Calculated properties

Within HSE06, Li4SrCu3F12 (space group Im-3) is found to have a calculated band-gap energy of 5.55 eV. Ca3Ni2Sn3 (space group Cmcm) was studied in r²SCAN, where its modulus of elasticity in shear equals 29.9 GPa, its Young's modulus equals 77.0 GPa, its Poisson coefficient equals 0.29, its D_calc equals 5.30 g/cm3, its hydrostatic bulk modulus equals 59.1 GPa and its universal anisotropy equals 0.12. Bi2ZnO4 (space group C2/m) was studied in r²SCAN (remark: without LO-TO splitting), where its highest Γ-point phonon frequency equals 524 cm-1. Within r2SCAN+rVV10, Y2PI2 (space group P-3m1) is found to have an ε_2 at 0.5 eV excluding the intraband (Drude) term of 0.00, an ε_2 at 0.75 eV excluding the intraband (Drude) term of 0.12, an ε_2 at 1 eV excluding the intraband (Drude) term of 0.79, an ε_2 at 1.25 eV excluding the intraband (Drude) term of 0.80, an ε_2 at 1.5 eV excluding the intraband (Drude) term of 0.52 and an ε_2 at 2 eV excluding the intraband (Drude) term of 0.34. Within r2SCAN+U+rVV10 shifted to the HSE06 gap, FeNpI6 (space group P-31m) is found to have a refractive index in the long-wavelength limit of 2.25, an electronic contribution to the dielectric constant of 5.04, a n at 589 nm of 2.48, an optical birefringence (λ → ∞) of 0.132, a Δn at 589 nm of 0.189 and an E_onset (direct absorption, α = 1/μm) of 1.95 eV. Within r2SCAN with HSE06 band edges, Ni on Sn's site in SrSnO3 (space group Cmcm) (remark: further charges may be stable) is found to have a number of unpaired electrons (q = +1) of 1, a number of unpaired electrons (q = 0) of 0.00, a number of unpaired electrons (q = -1) of 1 and a number of unpaired electrons (q = -2) of 2. tetragonal Ti5Te4 (100) deposited on orthorhombic BaZnF4 (010) was studied in r2SCAN+rVV10 (remark: this method failed a lab check: work of separation), where its W_sep equals 0.27 J/m². Within r²SCAN, Ca5AuIn4 (space group P4/mmm) is found to have a σ_abs/V for a small spherical nanoparticle in water at λ = 400–700 nm of 29 μm²/μm³ and a σ_abs/V for a small spherical nanoparticle in water at λ = 700–1350 nm of 5.5 μm²/μm³. a-Hf22.7Mg13.1Al6.3O37.6N20.3 was studied in r2SCAN+rVV10 (remark: a learned potential made the glass), where its material density equals 7.316 g/cm3, its Young's modulus equals 156.060 GPa, its cation coordination number (mean) equals 5.249, its bond length averaged over all bonds equals 2.071 Å and its E_form equals -2.714 eV atom⁻¹. Within HSE06 + spin-orbit coupling, SbTe (space group P-3m1) is found to have a Seebeck coefficient α at 300 K without doping of 81 uV/K and a Seebeck coefficient α at 600 K without doping of 60 uV/K. Within r²SCAN, TlCd2InF8 (space group P2/m) is found to have a hole mass 18° off the a-axis of 0.72 m0, a m_h* along b of 3.0 m0 and a hole effective mass at 18 degrees from the direction perpendicular to the ab plane of 7.4 m0. Within r2SCAN+U+rVV10, K3VCl7 (space group Cm) is found to have a formation enthalpy of -1.76 eV atom⁻¹. C4H14MgN2O10P2 (space group P21) was studied in r2SCAN+rVV10, where its effective mass of electrons in the layer plane equals 21 m0, its electron density-of-states effective mass equals 13 m0, its effective density of states in the conduction band at 300 K equals 1.1e+21 cm⁻³, its energy difference between the first and second conduction bands equals 0.00 eV, its effective mass of holes equals 29 m0 and its in-plane hole mass equals 30 m0. Within r²SCAN, Co8Pt3 (space group C2/m) (remark: doubtful: it includes the strain energy of another functional's geometry) is found to have a formation enthalpy of -0.08 eV atom⁻¹. Within r2SCAN+rVV10, I4/mcm BaTe2(101) on Fm-3m Cs2SnCl6(100) is found to have a W_sep of 0.20 J/m², a minimum distance across the interface d_min of 3.07 Å and an interface dipole of 1.23 eV. Within r2SCAN+rVV10, Ni2InTe3 (space group P-3m1) is found to have a cell volume per atom of 22.4 Å3/atom. Within r2SCAN+U+rVV10, AgVBr4 (space group C2/c) is found to have a depth of the other spin channel's band edge below the valence band maximum of 0.06 eV and an E_CBM(opposite spin) − E_CBM of 1.29 eV. Within r2SCAN+rVV10, Cs2Li2PaSe4 (space group C2/m) is found to have a stiffness matrix element C11 of 61.1 GPa, a stiffness matrix element C12 of 14.8 GPa, a stiffness matrix element C13 of 20.6 GPa, a stiffness matrix element C22 of 63.7 GPa, a stiffness matrix element C23 of 19.6 GPa and a stiffness matrix element C33 of 49.1 GPa. Within r²SCAN, Ca2CuSi2 (space group C2/m) is found to have a stiffness matrix element C46 of 6.4 GPa. Within r²SCAN, TiTaAlC (space group P-3m1) is found to have an average interband ε₂ between 800 and 2500 nm of 31. C17H8Fe2O5 (space group P-1) was studied in r2SCAN+rVV10, where its occupation n_2p per O atom equals 4.4 and its oxygen 2p band centre (filled states only, valence band top at zero) equals -6.44 eV. As measured, CuGe2P3 (phase not stated) has a band gap of 0.9 eV (298 K). Within an optimally tuned hybrid with spin-orbit coupling, CuGe2P3 (space group Cc) is found to have a calculated band-gap energy of 0.49 eV. Within r²SCAN, beta-moly disilicide(10-10) (half a plane of Mo termination above 2 Si, from the bulk band edges) is found to have an E_vac − E_CBM of 3.60 eV. Measurements on unstrained Ni (Fm-3m) find a band gap of 0 eV (a metal, no gap). hcp nickel (space group P6_3/mmc) (+4.5% shear strain between [1-100] and [11-20]) was studied in MGGAC, where its calculated band-gap energy equals 0.00 eV.